Comparing methods with experiment: superconducting temperature

CaPd2P2 (I4/mmm)
- expt.: 1 K (by heat capacity, on a single crystal)
- calculated, r2SCAN, by Allen and Dynes formula: 0.93 K
- calculated, DFT-r2SCAN: 0.78 K
- calculated, anisotropic Eliashberg theory in PBEsol: 0.6 K

RhGe4 (P3121)
- expt.: 2.5 K (hexagonal)
- calculated, DFT-r2SCAN: 2.2 K
- calculated, isotropic Eliashberg theory in r2SCAN: 2.2 K
- calculated, r2SCAN, by McMillan's formula: 2.5 K

B2 TiOs (Pm-3m)
- expt.: 0.46 K (B2)
- calculated, isotropic Eliashberg theory in r2SCAN: 0 K
- calculated, DFT-r2SCAN: 0 K
- calculated, PBEsol + SOC: 0 K

purple plague (AuAl2)
- expt.: 0.145 K (fixed-point device reference value)
- calculated, PBEsol + SOC: 0 K
- calculated, DFT-r2SCAN: 0 K

SrNi2Ge2 (I4/mmm)
- expt.: 0.87 K (ThCr2Si2 type, polycrystal, resistive transition midpoint, four-probe resistance)
- calculated, r2SCAN, by Allen and Dynes formula: 4 K
- calculated, r2SCAN, by McMillan's formula: 3.8 K
- calculated, DFT-r2SCAN: 3.4 K

C40 TaSi2 (P6222)
- expt.: 0.353 K
- expt.: 0.35 K (on a single crystal)
- calculated, PBEsol + SOC: 0.44 K
- calculated, DFT-r2SCAN: 0.27 K
- calculated, PBEsol + SOC, by McMillan's formula: 0.51 K

Zr2Ga (I4/mcm)
- expt.: 0.38 K (C16)
- calculated, anisotropic Eliashberg theory in PBEsol: 1.8 K
- calculated, DFT-r2SCAN: 1.7 K
- calculated, r2SCAN, by Allen and Dynes formula: 1.9 K

YRu3B2 (P6/mmm)
- expt.: 0.71 K (from the heat capacity, on a polycrystal)
- calculated, DFT-r2SCAN: 3.4 K
- calculated, isotropic Eliashberg theory in r2SCAN: 3.4 K
- calculated, anisotropic Eliashberg theory in r2SCAN: 5.3 K

NbRh (P4/mmm)
- expt.: 3.76 K (L1_0)
- calculated, isotropic Eliashberg theory in PBEsol: 5.3 K
- calculated, anisotropic Eliashberg theory in PBEsol: 5.8 K

ζ′-Au5Sn
- expt.: 1.1 K
- calculated, PBEsol + SOC, by Allen and Dynes formula: 0.43 K
- calculated, DFT-r2SCAN: 0.84 K
- calculated, PBEsol + SOC, by McMillan's formula: 0.42 K

full-Heusler ScPd2Sn
- expt.: 2.25 K (by transport measurements)
- calculated, isotropic Eliashberg theory in PBEsol: 2.4 K
- calculated, r2SCAN, by McMillan's formula: 2.9 K
- calculated, DFT-r2SCAN: 2.7 K

La3Pd4Si4 (Immm)
- expt.: 2.15 K
- calculated, DFT-r2SCAN: 4.1 K
- calculated, r2SCAN, by McMillan's formula: 4.5 K
- calculated, r2SCAN, by Allen and Dynes formula: 4.7 K

Hf2Ni (I4/mcm)
- expt.: 0.87 K (C16)
- calculated, PBEsol + SOC, by McMillan's formula: 0.4 K
- calculated, PBEsol + SOC, by Allen and Dynes formula: 0.41 K
- calculated, DFT-r2SCAN: 0 K

In (I4/mmm)
- expt.: 3.4 K (bulk)
- calculated, r2SCAN, by McMillan's formula: 4.2 K
- calculated, isotropic Eliashberg theory in r2SCAN: 4.2 K
- calculated, DFT-r2SCAN: 4.2 K

ZrRuAs (P-62m)
- expt.: 12 K
- calculated, isotropic Eliashberg theory in PBEsol: 14.5 K

Ca3Rh8B6 (Fmmm)
- expt.: 4 K
- calculated, DFT-r2SCAN: 0 K